NiAs-type magnesium telluride (P6₃/mmc), compare: structure by PBEsol => volume V from the PBE functional revised for solids (PBEsol) 25.77 Å³ per atom, formation energy calculated with the PBEsol functional -0.843 eV atom⁻¹; vs expt.: MgTe (P63mc): volume = 33.00 Å³/atom (diffraction); MgTe (phase not stated): formation enthalpy = -50 kcal/mol (298 K)